Q: What does DFT (PBEsol) give for TiNb2N3 in P-6m2?
A: The lowest q = 0 optical phonon frequency ν_opt (minus sign if imaginary) is 166.4 cm⁻¹, the ab-plane electron-phonon resistivity at 300 K is 24.94 μΩ·cm, the electron-phonon coupling constant λ is 0.266 and the electronic mean free path at T = 300 K is 7.570 nm.

Q: What does DFT (PBE) give for tetragonal Ni9PdPt2 in P4/mmm, #123?
A: The ΔE_f is -0.04 eV/atom.

Task: estimate the r2SCAN meta-GGA result for trigonal Co8H in P-3m1, #164.
Answer: ΔE_f 0.03 eV/atom

Task: estimate the r2SCAN+rVV10 result for MgSb2O4 in I4/mmm.
Answer: net magnetization 0.00 μ_B/atom

Q: What does r2SCAN meta-GGA give for monoclinic tristrontium tungstate in P2_1/c, #14?
A: The crystal density is 6.11 g cm⁻³, the decomposition energy (negative if stable) is 6 meV atom⁻¹ and the energy of cohesion is 6.03 eV/atom.

Task: estimate the MACE-MPA-0 (machine-learned potential) result for trigonal In2N3Sc in P-3m1, #164.
Answer: lowest q = 0 optical phonon frequency ν_opt (minus sign if imaginary) 91.65 cm⁻¹

Task: estimate the HSE06 hybrid DFT result for FeOCl-type titanium(III) oxychloride.
Answer: largest site-resolved magnetic moment 0.68 μB, net magnetization 0.00 T and lowest energy among non-FM spin configurations, referenced to FM -13 meV per magnetic atom

Q: What does r2SCAN+rVV10 give for InGaSeS in P-6m2?
A: The ΔE_f is -0.68 eV/atom.

Q: What does HSE06 hybrid DFT give for tetragonal AsMn2RbS in I4mm, #107?
A: The largest site-resolved magnetic moment is 4.23 μB, the net magnetization is 0.00 T and the lowest energy among non-FM spin configurations, referenced to FM is -316 meV per magnetic atom.

Task: estimate the r2SCAN meta-GGA result for trigonal LaO6SiTa in P312, #149.
Answer: crystal density 6.49 g cm⁻³, decomposition energy (negative if stable) 99 meV atom⁻¹ and energy of cohesion 6.99 eV/atom

Q: What does r2SCAN meta-GGA give for hexagonal titanium monoselenide in P-6m2, #187 (on the lattice of TiS)?
A: The mean nearest-neighbour (NN) spacing is 2.477 angstrom and the mean bond length between the Se site and its 6 nearest neighbours is 2.477 angstrom.

Task: estimate the r2SCAN meta-GGA result for NaMgPO4 in I-4.
Answer: crystal density 2.41 g cm⁻³, decomposition energy (negative if stable) 30 meV atom⁻¹ and energy of cohesion 5.18 eV/atom

Q: What does r2SCAN meta-GGA give for rhombohedral antimony (at 0.5 GPa)?
A: The Drude plasma energy ħω_p averaged over directions is 2.510 eV, the intraband plasma frequency ω_p (E ∥ ab) is 2.873 eV, the free-carrier plasma energy in the c direction is 1.549 eV, the direction-averaged resistivity scaling figure of merit (ρ_0λ) is 79.76 10⁻¹⁶ Ω m², the ρ_0λ within the basal plane is 62.47 10⁻¹⁶ Ω m² and the ρλ along the c-axis is 178.6 10⁻¹⁶ Ω m².

Task: estimate the r2SCAN meta-GGA result for hexagonal AuH2Rb in P6_3/mmc, #194.
Answer: net magnetization 0.00 μ_B/atom

Task: estimate the r2SCAN+U result for Sr2FeRuO6 in I4/m.
Answer: largest site-resolved magnetic moment 3.95 μB, net magnetization 0.00 T and lowest energy among non-FM spin configurations, referenced to FM -60 meV per magnetic atom

Task: estimate the r2SCAN meta-GGA result for LiN in I-4m2.
Answer: crystal density 1.94 g cm⁻³, decomposition energy (negative if stable) 15 meV atom⁻¹ and density of states at the Fermi level 0.19 per eV per atom

Experiment gives LuVO4 (I41/amd) at ambient pressure a band gap of 3.8 eV (single crystal).
Q: What does HSE06 hybrid DFT give for zircon-type lutetium orthovanadate (at 6 GPa)?
A: The calculated bandgap energy is 4.50 eV.

Experiment gives MnSb2O6 (P-31m) a saturation moment per atom of 0.5444 μB (powder, in a saturating field, 2.4 K, pulsed-field magnetisation up to 25 T). Experiment gives MnSb2O6 (P321) an ordered moment of 4.6 μB (for Mn, at 2.6 K, by neutron diffraction, on a powder).
Q: What does r2SCAN+U+rVV10 give for MnSb2O6 in P-31m?
A: The largest site-resolved magnetic moment is 4.34 μB, the net magnetization is 0.00 T and the lowest energy among non-FM spin configurations, referenced to FM is -4 meV per magnetic atom.

Q: What does r2SCAN meta-GGA give for SrPd3Si2 in Imma?
A: The crystal density is 7.32 g cm⁻³, the energy of cohesion is 4.69 eV/atom and the density of states at the Fermi level is 0.48 per eV per atom.

Q: What does LDA give for Si(111) with mixed Br/Cl/NC termination (1/3 ML each) under +3% strain (remark: counted from the hydrogen-terminated face)?
A: The surface stress change Δτ is 0.0250 N/m.

Task: estimate the DFT (PBEsol) result for L12 Pt3Y in Pm-3m.
Answer: room-temperature resistivity 14.2 μΩ·cm

Task: estimate the HSE06 hybrid DFT result for tetragonal In3NaSe4 in I422, #97.
Answer: calculated bandgap energy 1.97 eV

Q: What does r2SCAN meta-GGA give for monoclinic Cs3Fe2Mn4Sb6 in C2/m, #12 (remark: the magnetic order is undecided)?
A: The largest site-resolved magnetic moment is 4.04 μB, the net magnetization is 0.22 T, the spin polarization ratio at the Fermi energy (absolute value) is 100 % and the lowest energy among non-FM spin configurations, referenced to FM is -252 meV per magnetic atom.

Task: estimate the r2SCAN, from the Fermi surface result for tetragonal Se2Ta3 in I4/mmm, #139.
Answer: directionally averaged Drude plasma energy 4.29 eV

Task: estimate the HSE06 hybrid DFT result for cubic antiperovskite Ca3NSb (-0.8% uniaxial strain along [001]).
Answer: calculated bandgap energy 1.06 eV

Q: What does HSE06 hybrid DFT give for tetragonal MgO2Sr in P4/nmm, #129?
A: The net magnetization is 0.00 μ_B/atom.

Q: What does DFT (PBEsol) give for orthorhombic ordered Hf0.5Ti0.5O2 in Pmn2_1, #31 (+3% uniaxial strain along [010]) (remark: doubtful)?
A: The hole conductivity effective mass (directional harmonic mean) is 2.442 m0.

Experiment gives LaCuO2 (R-3m) a = 3.83, c = 17.1 Å (diffraction).
Q: What does r2SCAN meta-GGA give for delafossite LaCuO2 in R-3m?
A: The unit-cell edge length a is 3.846 angstrom, the lattice constant c is 16.95 angstrom, the crystal density is 5.382 g cm⁻³ and the mean nearest-neighbour (NN) spacing is 1.964 angstrom.

Task: estimate the DFT (PBEsol) result for trigonal MgSSeZn in P3m1, #156.
Answer: lowest q = 0 optical phonon frequency ν_opt (minus sign if imaginary) 68.46 cm⁻¹, average high-frequency dielectric constant 5.525 and long-wavelength index of refraction (isotropic average) 2.350

Task: estimate the a learned potential, quasi-harmonic to first order, on a structure that the potential relaxed and DFT didn't result for hexagonal AgPd3Sr2 in P6_3/mmc, #194.
Answer: mean linear thermal expansivity at 300 K calculated with a machine-learned force field (MLFF) 15.3 ppm/K, mean linear thermal expansion coefficient from 300 to 1000 K predicted by a machine-learning potential 15.6 ppm/K, Grüneisen γ (300 K, ML potential) 1.89, thermal pressure coefficient at 300 K from a machine-learning potential 3.69 MPa/K, α_a(300 K) from a machine-learned interatomic potential 15.2 ppm/K and b-axis CTE at 300 K (ML potential) 15.2 ppm/K

Task: estimate the DFT (PBE) result for trigonal Al3Pt2 in P-3m1, #164 (+1.5% biaxial strain in the (0001) plane).
Answer: calculated bandgap energy 0.00 eV

As measured, Hf (P63/mmc) at ambient pressure has a volume of 22.35 Å³/atom (diffraction).
Q: What does DFT-LDA give for hcp hafnium in P6_3/mmc, #194 (at 3 GPa)?
A: The atomic volume is 20.4 A^3/atom.